SrRuN3 (P2/m) by r²SCAN → mean onsite force constant of the strontium atoms 91 N/m, mean onsite force constant of the ruthenium atoms 337 N/m, mean onsite force constant of the nitrogen atoms 380 N/m
AlInPAs (Pmm2, orthorhombic) by PBEsol → lowest zone-center optical phonon frequency (negative if imaginary) 76.16 1/cm
Al4Si4AsP3 (Cm, monoclinic) by r²SCAN → static dielectric constant κ 10.5
C3H4KN3OS3 (011) (P-1, triclinic), terminated by H (out of HN), with S (out of HS), H (out of HS), N (out of HN) and C beneath, from the bulk band edges by HSE06 → surface electron affinity 3.05 eV
ZnSe, +1.5% uniaxial strain parallel to [001] by evGW0@PBEsol → calculated E_gap 2.48 eV; vs lab value: unstrained ZnSe (F-43m): band gap = 2.69 eV (direct)
ZnIrCaGe2 (I-4m2, tetragonal) by r²SCAN → abs(CQ) for Zn 4.10 MHz, highest pure quadrupole resonance frequency of zinc 1.23 MHz, germanium electric field gradient (Vzz) -5.26 ×10²¹ V/m², EFG asymmetry parameter η at the Ge site 0.68, abs(CQ) for Ge 25.0 MHz, highest pure quadrupole resonance frequency of germanium 4.00 MHz
YRuRh2B (P4/mmm) by r²SCAN → volume-normalized absorption cross section of a small nanosphere in water (400–700 nm) 9.9 μm²/μm³, volume-normalized absorption cross section of a small nanosphere in water (700–1350 nm) 6.4 μm²/μm³
IrCoSc (Imma, orthorhombic) by r²SCAN → reflectance (λ = 450 nm) 58 %, reflectance (λ = 550 nm) 60 %, reflectance (λ = 633 nm) 61 %, reflectance (λ = 650 nm) 62 %
BaZrB2O6 (R-3c, rhombohedral), at a temperature of 300 K by r²SCAN → cutoff frequency for 50% of the phonon heat transport in 100 nm grains 74 1/cm, cutoff frequency for 90% of the phonon heat transport in 100 nm grains 245 1/cm
Li2CdCl4 (Imma) by r²SCAN shifted to the HSE06 gap → optical absorption edge at 1 μm⁻¹ (direct transitions only) 5.51 eV, calculated excess of the optical onset over the energy gap 0.36 eV, optical absorption edge at 10 μm⁻¹ (direct transitions only) 6.38 eV, direct optical absorption coefficient α at λ = 589 nm 0.00 per μm, photovoltaic efficiency limit of a 0.5 μm film from direct optical transitions 0.0 %
KCdN3O6 (R3, rhombohedral), electrons in the conduction band by HSE06+SOC (remark: The electrons are so heavy that they may hop rather than move in bands, which the calculation assumes) → highest power factor normalised by the relaxation time at 300 K 5.6 ×10¹⁰ W/(m K² s), highest power factor normalised by the relaxation time at 600 K 4.3 ×10¹⁰ W/(m K² s), highest power factor normalised by the relaxation time at 900 K 3.6 ×10¹⁰ W/(m K² s)
Ra2YbSbO6 (Fm-3m) by r²SCAN shifted to the HSE06 gap → refractive index in the long-wavelength limit 1.85, ion-clamped dielectric constant 3.44, real refractive index (589 nm) 1.87, Abbe no. 64, optical absorption edge at 1 μm⁻¹ (direct transitions only) 4.56 eV, calculated excess of the optical onset over the energy gap 0.04 eV
BeRbP (Pnma, orthorhombic) by r²SCAN+rVV10 → B0 31 GPa
In2Pd8Ti (C2/m, monoclinic) by r²SCAN → volume-normalized absorption cross section of a small nanosphere in water (400–700 nm) 13 μm²/μm³, volume-normalized absorption cross section of a small nanosphere in water (700–1350 nm) 3.8 μm²/μm³
Pd2Co (001) (C2/m, monoclinic), 17.8 Å thick film by HSE06 (remark: doubtful: the cells may be in different spin or electronic states, so their differences needn't come from the stated change) → total magnetic moment per atom 0.94 μB/atom
CuInTe2 (R3m) by r²SCAN → mean atomic volume 30.3 Å³/atom; vs lab value: CuInTe2 (I-42d): volume = 29.33 Å³/atom (diffraction)
Sn3PbO8 (P3221, trigonal) by r²SCAN → total magnetic moment per atom 0.00 μB/atom
Hf2Ge2SeS (P4mm, tetragonal) by MVS → calculated E_gap 0.00 eV
V5NbHf2S12 (P1, triclinic), biaxially strained by +1.2% in the (001) plane by r²SCAN → lowest zone-center optical phonon frequency (negative if imaginary) 67.04 1/cm
GaAg11GdAs3Se16 (Cm, monoclinic) by r²SCAN+rVV10 (remark: the magnetic order is undecided) → total magnetic moment per atom 0.22 μB/atom
NaH2F3 (Pnma, orthorhombic) by r²SCAN → energy separation between the two highest valence bands 0.00 eV
vertical SnS/WSe2 heterostructure of monolayers by r²SCAN+rVV10 with HSE06 band edges (remark: this method failed a lab check: barrier for holes) → valence band offset Ev(WSe2) − Ev(SnS) -0.152 eV
CuSrO2 (Cmcm, orthorhombic), substitutional Pd impurity at the Cu site, 1/8 substitution by r²SCAN → substitution energy E_sub 0.49 eV
Ac3LaCs4Te8 (R-3m, rhombohedral) by r²SCAN+rVV10 → per-atom electron population of the occupied Cs(5p) states 6.0, occupied Cs 5p band centre relative to the VBM -8.08 eV, per-atom electron population of the occupied La(5d) states 1.7, per-atom electron population of the occupied La(4f) states 0.2, occupied La 4f band centre relative to the VBM -0.55 eV, per-atom electron population of the occupied Ac(6d) states 1.8
Mg2BaSi2O7 (C2/c, monoclinic) by r²SCAN → E_form -3.15 eV per atom
Nb4Sr5O15 (P-3c1, trigonal) by r²SCAN (remark: without LO-TO splitting) → top zone-centre optical mode 849 1/cm
GaNi4La (Cmmm, orthorhombic) by r²SCAN → electronic DOS at the Fermi energy 0.38 per eV per atom
Na2SrV4O12 (P4/nbm) by r²SCAN shifted to the HSE06 gap → refractive index in the long-wavelength limit 1.92, ion-clamped dielectric constant 3.68, real refractive index (589 nm) 1.97, optical anisotropy Δn in the long-wavelength limit 0.017, Δn(589 nm) 0.010, Abbe no. 23
TaCuAg2S4 (Pmn21, orthorhombic) by r²SCAN → RMS atomic displacement (Ta, a axis, 298 K) 0.107 Å, rms vibrational amplitude of Ta in the b direction at 298 K 0.108 Å, r.m.s. amplitude of thermal vibration of Ta along the c-axis at T = 298 K 0.105 Å, RMS atomic displacement (S, a axis, 298 K) 0.136 Å, rms vibrational amplitude of S in the b direction at 298 K 0.136 Å, r.m.s. amplitude of thermal vibration of S along the c-axis at T = 298 K 0.128 Å
ordered Ga0.25Al0.75N (Cm, monoclinic), antisite N on the Al sublattice, Wyckoff site 2a, x = 0.5, y = 0, z = 0.5 by HSE06 (remark: further charges may be stable) → (-1/-2) thermodynamic transition level above the valence band edge 3.51 eV, (-1/-2) thermodynamic transition level below the conduction band edge 1.38 eV, (-2/-3) thermodynamic transition level above the valence band edge 3.89 eV, (-2/-3) thermodynamic transition level below the conduction band edge 1.00 eV
ordered Ga0.5Al0.5N (Cm, monoclinic), biaxially strained by +1.5% in the (100) plane by LDA → conduction-band effective mass 0.24 m0
Fr2GeS4 (C2/m) by r²SCAN+rVV10 → per-atom electron population of the occupied Ge(4s) states 1.2, occupied Ge 4s band centre relative to the VBM -9.79 eV, per-atom electron population of the occupied Ge(4p) states 2.2, per-atom electron population of the occupied S(3p) states 4.7, occupied S 3p band centre relative to the VBM -2.07 eV